tetragonal O₂Sn [I-42d, no. 122] by r2SCAN -> atomic volume 22 Å3/atom; vs measured: O2Sn (P42/mnm): volume = 11.91 Å³/atom (diffraction)
Ti2CrIr2AuAl2 [P-4m2] by r2SCAN -> distance between the nearest titanium and chromium atoms 2.62 Å, distance between the nearest titanium and iridium atoms 2.62 Å, distance between the nearest chromium and aluminum atoms 2.64 Å, distance between the nearest iridium and aluminum atoms 2.64 Å, distance between the nearest gold and aluminum atoms 2.68 Å
monoclinic InNa₃Se₆Tm₂ [C2/m, no. 12], Zr_Tm, in the growth that favours it most by r²SCAN+rVV10 with HSE06 band edges (remark: further charges may be stable) -> defect formation energy E^f for a mid-gap Fermi level -0.35 eV
orthorhombic H₆NO₆P₂V [Cmc2₁, no. 36] by r²SCAN+U+rVV10 and HSE06 -> static ε_r 7
monoclinic C₁₈H₁₀S₂ [P2₁/c, no. 14] by r²SCAN+rVV10 -> atomic volume 10 Å3/atom; vs measured: volume = 10.55 Å³/atom (120 K, diffraction)
BaLa2O4 [Cmcm] by r2SCAN -> distance to the convex hull 40 meV/atom, crystal binding energy relative to isolated atoms 6.43 eV per atom, density 6.18 g/cm3
IrBrCl2 [Cm] by r²SCAN+rVV10 -> calculated minimum vertical gap between the valence and conduction bands 2.04 eV, calculated SOC-corrected band gap 1.89 eV
Ca2WO5 [Pnma], (001) surface by band alignment in G0W0 (on r²SCAN's bands) (remark: a learned potential puts a cut that couldn't be used 0.20 J/m² lower; the crystal distorts in a learned potential) -> G0W0 ionization potential of the most stable surface 5.98 eV, EA (G0W0, most stable surface) 1.25 eV
Ba<sub>0.754</sub>Ca<sub>0.246</sub>O [Fm-3m], chemically disordered alloy by r2SCAN -> average Ba–O bond length 2.74 Å, average Ca–O bond length 2.56 Å
orthorhombic Pt₂SiTm [Pnma, no. 62] by r2SCAN -> ρλ along the worst axis 35.9 ×10⁻¹⁶ Ω m²
TiCoSn [Pnma] by PBEsol -> mean density of states in a window of roughly ±0.4 eV centred on E_F 0.569 states/eV per atom, Voigt–Reuss–Hill shear modulus 60.12 GPa, VRH Young's modulus 156.7 GPa, Poisson's ratio from the Hill-averaged bulk and shear moduli 0.303, speed of sound (longitudinal, polycrystalline) 5.303 km/s, transverse sound velocity v_t of the polycrystalline aggregate 2.818 km/s
orthorhombic As₂BaZn [Cmcm, no. 63] by r²SCAN+rVV10 -> atomic volume 24 Å3/atom
tetragonal Hf₄N₄Ti [I4/m, no. 87] by r2SCAN (remark: the magnetic order is undecided) -> largest site-resolved magnetic moment 0.17 Bohr magnetons, net magnetization 0.04 T, absolute spin polarisation at the Fermi level 21 %, energy of the lowest non-ferromagnetic order relative to the ferromagnetic state 0.0 meV per magnetic atom
monoclinic AsLiSSe [Cm, no. 8], -1% biaxial strain in the (100) plane by SCAN (remark: doubtful) -> effective mass of electrons 0.11 m_e
amorphous La2Si2O7, Fe on Si's site, mean over sites by HSE06 (remark: this method missed its lab check; a learned potential made the glass; only 2 of 6 sites gave a value) -> E_t − E_V, vertical transition 0 → +1 -0.20 eV, vertical transition level (0 → +1), depth below the conduction band minimum 6.25 eV, E_t − E_V, vertical transition -2 → -3 6.44 eV, vertical transition level (-2 → -3), depth below the conduction band minimum -0.60 eV
wurtzite CdS [P63mc], atoms: as cut by DD-RSH-CAM -> calculated E_g (DD-RSH-CAM) 2.87 eV; vs measured: band gap = 2.4 eV (bulk)
trigonal CCrGaNb [P-3m1, no. 164] by r2SCAN (remark: metallic, and in good metals electrons carry most of the heat) -> B/G ratio 1.56, longitudinal wave velocity 6.43 km/s, shear sound velocity 3.78 km/s, average sound velocity 4.19 km/s, T_D 525 K, glass limit of κ_lat 1.4 W/mK
rhombohedral Ca₂Fe₂Ni₁₅ [R-3m, no. 166] by r2SCAN -> ρλ along the worst axis 16.3 ×10⁻¹⁶ Ω m², spin polarization of the current 65 %
HfO₄Zr [Pc, no. 7], Y_Hf–La_Hf, an ordered alloy by r2SCAN -> transition level ε(0/-2) measured from the VBM 0.36 eV
monoclinic C₃Gd₂Mo₂ [C2/m, no. 12] by r2SCAN -> bare Drude plasma energy 2.59 eV, lowest principal unscreened plasma frequency 1.69 eV, position of the lowest plasmon resonance 16.99 eV, percentage of solar radiation absorbed by an opaque slab 49 %, visible light transmission (VLT) through a 10 nm film 33 %, spectral width of the hyperbolic regime 0.00 eV
orthorhombic Ca₂O₄Ti [Pnma, no. 62], V_O, site 4c at 0.05 0.25 0.72, in the growth that favours it most by r²SCAN with HSE06 band edges (remark: further charges may be stable) -> formation energy (charge +2, Fermi level at VBM) -5.34 eV, formation energy (charge +1, Fermi level at VBM) -2.30 eV, formation energy (charge 0, Fermi level at VBM) 1.33 eV
trigonal Br₆HgNp₂ [P-31m, no. 162] by r²SCAN+rVV10 shifted to the HSE06 gap -> photon energy at which the direct absorption coefficient reaches 1 μm⁻¹ 3.22 eV, calculated absorption onset relative to the band gap 0.12 eV, photon energy at which the direct absorption coefficient reaches 10 μm⁻¹ 4.32 eV, direct absorption coefficient at 589 nm 0.00 per μm, ideal solar cell efficiency for a 0.5 μm thick absorber with direct absorption only 1.4 %
Nb8Pd [I4/mmm] by r2SCAN -> abs. cross section per particle volume (small sphere in water, 400–700 nm) 13 μm²/μm³, abs. cross section per particle volume (small sphere in water, 700–1350 nm) 2.8 μm²/μm³
hexagonal Al₂Au₃Ti [P6₃/mmc, no. 194] by r2SCAN (remark: metallic, and in good metals electrons carry most of the heat) -> B/G ratio 3.65, longitudinal wave velocity 3.92 km/s, shear sound velocity 1.75 km/s, average sound velocity 1.98 km/s, T_D 230 K, glass limit of κ_lat 0.63 W/mK